We ran LDA on normal spinel magnesium aluminium oxide (-4.5% biaxial strain in (001), no Poisson relaxation) and found that its computed bandgap is 5.98 eV.

When Y2O2Te (I4/mmm) is calculated with r²SCAN, the computed bandgap is 1.44 eV.

We ran PW91 on AlGaAsSb (R3m, No. 160) and found that its computed bandgap is 0.00 eV.

We ran PBEsol on fcc metallic silver ([110]–[001] shear strain: +4.5%) and found that its computed bandgap is 0.00 eV. Experimentally, unstrained Ag (Fm-3m) has a band gap of 0 eV (a metal, no gap).

We ran GW (G0W0@PBE) on cubic boron monoarsenide and found that its computed bandgap is 1.78 eV. Measurements on BAs (F-43m) find a band gap of 1.82 eV (cubic (zinc blende), single crystal, 300 K, UV-visible absorption).

We ran r²SCAN on GdTa3H8 (Pm-3m) and found that its computed bandgap is 0.00 eV.

We ran HSE06 with spin-orbit coupling on SnLa$_{2}$S$_{4}$ (Cc, No. 9) and found that its computed bandgap is 2.07 eV.

We ran G0W0 with spin-orbit coupling on Tl$_{4}$GeO$_{4}$ (I-4, No. 82) and found that its computed bandgap is 3.29 eV.

When CsSnCl$_{3}$ (cesium trichlorostannate) (R3c, No. 161) is calculated with HSE06, the computed bandgap is 3.43 eV. In the lab, CsSnCl3 (cubic perovskite, Pm-3m) shows a band gap of 2.83 eV (powder, 300 K, UV-visible diffuse reflectance).

We ran HSE06 on NaCuTiSe3 (Cmcm) and found that its computed bandgap is 0.22 eV.

When BaLa2O4 (Cc) is calculated with r2SCAN+rVV10, the computed bandgap is 4.15 eV.

When PtMoGe (Pnma, No. 62) is calculated with r²SCAN, the computed bandgap is 0.00 eV.

When K3Cu3Sb2 (R-3m) is calculated with HSE06, the computed bandgap is 1.82 eV.

We ran HSE06 on BeMgSe$_{2}$ (I-42d, No. 122) and found that its computed bandgap is 3.62 eV.

When Cd$_{2}$GeSe$_{4}$ (I-42m, No. 121) is calculated with GW (G0W0@r2SCAN), the computed bandgap is 2.70 eV.

When TiSn$_{2}$Pb$_{3}$O$_{9}$ (Pm, No. 6) ((001) in-plane biaxial strain of -0.8%) is calculated with HSE03, the computed bandgap is 2.87 eV.